Fe6AlSi5 in Immm, orthorhombic; r2SCAN; bulk modulus 268 GPa
Ga2SnBi2 in I4/mmm, tetragonal; r2SCAN+rVV10; bulk modulus 55 GPa
AuZn2 in I4/mmm, tetragonal; r2SCAN; bulk modulus 112 GPa
Ta4Nb2MoW5 in I4mm, tetragonal; PBEsol; bulk modulus 256 GPa
CdIn2GeN4 in I-42m, tetragonal; r2SCAN; bulk modulus 150 GPa
SrCaC4N4S4 in C2, monoclinic; PET-OMAD-S (machine-learned potential); bulk modulus 23 GPa
indium tantalate in I41md, tetragonal; r2SCAN; bulk modulus 212 GPa; vs experimental value: InTaO4 (P2/c): bulk modulus 179 GPa (powder, X-ray diffraction under pressure)
beta-MoGe2 in I4/mmm; r2SCAN; bulk modulus 177 GPa
α-bismuth tantalate; r2SCAN; bulk modulus 105 GPa
Mn4Co3 in R-3, rhombohedral; r2SCAN; bulk modulus 170 GPa
CsCd(SCN)3 in P21/c, monoclinic; r2SCAN; bulk modulus 12 GPa
OsAu5 in Cmmm, orthorhombic; PBEsol; bulk modulus 202 GPa